Simulation summary

When C$_{3}$H$_{6}$N$_{8}$ (space group P-1, No. 2) ((001) biaxial strain, ε = +1%) is calculated with HISS, the computed direct band gap is 5.926 eV. When Zn$_{3}$Ca$_{2}$Sr$_{2}$ (space group R-3m, No. 166) is calculated with DFT (r2SCAN), the zinc 3d occupation number per atom is 10 and the occupied Zn 3d band centre relative to E$_{F}$ is -7.21 eV. We ran hybrid DFT (HSE06) on Si on Al's site in GaAlN2 (space group I-42d) and found that its (+/0) thermodynamic transition level above the valence band edge is 4.18 eV and its (+/0) thermodynamic transition level below the conduction band edge is 0.05 eV. When Sr3Pd2Ga3 (space group Cmcm) is calculated with DFT (r2SCAN), the D(E$_{F}$) is 0.47 per eV per atom. When zinc-blende MgS is calculated with a model fitted to full electron-phonon transport (PBEsol, on bands fitted to HSE06's, with spin-orbit coupling), the p-type PF_max (averaged over directions, model fitted to full electron-phonon matrix elements) is 8.7 μW/(cm K²). We ran OFR2 on Ca$_{4}$PS$_{2}$Cl (space group I4/mmm, No. 139) and found that its computed energy band gap is 1.64 eV. We ran DFT (r2SCAN) on TaCa$_{2}$TlO$_{6}$ (space group R3, No. 146) and found that its electron effective mass is 0.71 m_e. We ran mBEEF on ZnMn (space group P4/mmm, No. 123) (↑↑↓) (remark: doubtful) and found that its energy relative to the solution from a ferromagnetic initial guess is 32.44 meV per Mn atom. We ran DFT-PBEsol on delafossite AlAgO$_{2}$ (space group R-3m, No. 166) ((0001) biaxial strain, ε = -1%) and found that its V/N is 10.7 Å^3/atom. In experiments on unstrained AlAgO2 (P63/mmc), the volume is 11.09 Å³/atom (diffraction). When In$_{4}$P$_{2}$BiSb (space group P-4m2, No. 115) is calculated with DFT-PBEsol, the lowest zone-centre optic mode frequency (negative when imaginary) is 26.06 cm^-1. We ran r²SCAN+rVV10 on Pb$_{3}$Sb$_{8}$ (space group R-3m, No. 166) and found that its second-highest principal plasma energy divided by the highest is 1, its flat-surface solar absorptance is 25 %, its light transmittance τ$_{v}$ of a layer of thickness 10 nm under daylight illumination is 10 %, its plasmonic figure of merit −ε′/ε″ at 633 nm is 0.70, its optical reflectivity at a wavelength of 633 nm is 79 % and its polarization-dependent reflectance difference (633 nm) is 3 points. When SrLiP (space group P6$_{3}$/mmc, No. 194) (at 600 kelvin) is calculated with DFT (r2SCAN), the ω at 50% κ$_{ph}$ accumulation is 64 cm^-1 and the ω at 90% κ$_{ph}$ accumulation is 191 cm^-1. We ran revPBE on Ni$_{2}$B (space group I4/mcm, No. 140) and found that its lattice parameter a is 5.000 Å and its c-axis lattice parameter is 4.292 Å. In experiments on it, a = 4.99 Å. When LiMo$_{2}$O$_{9}$As (space group Pmmn, No. 59) is calculated with DFT (r2SCAN), the V/N is 14.2 Å^3/atom. Measurements on it find a volume of 14.20 Å³/atom (298 K, diffraction). We ran DFT (r2SCAN) on Cr2FeNi3 (space group P4/mmm) and found that its magnetic moment per atom is 0.78 μB per atom. When Ga$_{2}$CuIr$_{2}$FeHf$_{2}$ (space group P-4m2, No. 115) is calculated with r²SCAN+SOC, the m$_{L}$(Fe) with spins along the a direction is 0.070 μ_B. We ran DFT (r2SCAN) on Zr$_{7}$Y (space group Fm-3m, No. 225) and found that its real dielectric function ε$_{1}$(633 nm) is -5.2 and its dielectric loss factor ε″ at 633 nm wavelength is 17. When PtRb$_{4}$As$_{2}$ (space group R-3m, No. 166) is calculated with DFT (LDA) (remark: doubtful: it includes the strain energy of another functional's geometry), the enthalpy of formation is -0.35 eV per atom. We ran r²SCAN shifted to the HSE06 gap on Tl6TeO6 (space group R-3) and found that its computed absorption edge offset above E$_{g}$ is 0.14 eV, its E$_{onset}$ (direct absorption, α = 10/μm) is 2.97 eV, its linear absorption coefficient (direct transitions, 589 nm) is 0.00 per μm and its maximum theoretical PV efficiency for a 0.5-micrometer-thick absorber (direct absorption only) is 9.3 %. When Ir$_{8}$Hf (space group I4/mmm, No. 139) is calculated with SevenNet-l3i5 (machine-learned potential), the lowest zone-centre optic mode frequency (negative when imaginary) is 87.07 cm^-1. When MgCd3Se4 (space group P3m1) is calculated with DD-RSH-CAM, the computed largest energy gap near the Fermi level is 2.426 eV and the computed gap between the highest occupied and lowest unoccupied levels is 2.426 eV. We ran r²SCAN+rVV10 with HSE06 band edges on a film of cubic Si(100) on tetragonal SnO(001) and found that its valence band lineup (Si measured from SnO) is -0.300 eV and its conduction band lineup (Si measured from SnO) is 0.573 eV. We ran a hybrid's calculation of manganese's light (HSE06 ΔSCF on r²SCAN+U's structure, scaled to measurement) on ZnMgSiO$_{4}$ (space group Imma, No. 74) (ion: Mn2+, site: Mg) and found that its Mn²⁺ photoluminescence (PL) energy is 1.66 eV. We ran DFT (r2SCAN) on CaHf4Rh5 (space group P4/mmm) and found that its intraband plasma frequency is 4.42 eV, its rms electron group velocity at E$_{F}$ is 4.79 ×10⁵ m/s, its ρ·λ is 12.7 ×10⁻¹⁶ Ω m², its minimum plasma frequency is 3.74 eV, its Drude plasma energy (maximum over directions) is 4.73 eV and its ρ × λ (best axis) is 11.0 ×10⁻¹⁶ Ω m².